According to revTPSS, TlAu2PO4 in I-42m has a theoretical smallest direct gap of 0.750 eV.
According to vdW-DF3-opt2, wurtzite indium(III) phosphide in P6_3mc (-2.4% biaxial strain in the (10-10) plane) has a theoretical smallest direct gap of 0.588 eV. In experiments on InP (P63mc), the band gap is 1.42 eV (nanostructure, 300 K, photoluminescence).
According to WC, Sc6WO12 in R-3 (at 4.5 GPa) has a theoretical smallest direct gap of 3.319 eV.
According to HSE06+D3(BJ), α-Bi2SeO5 in Aem2 (+1.6% uniaxial strain along [001]) has a theoretical smallest direct gap of 4.145 eV.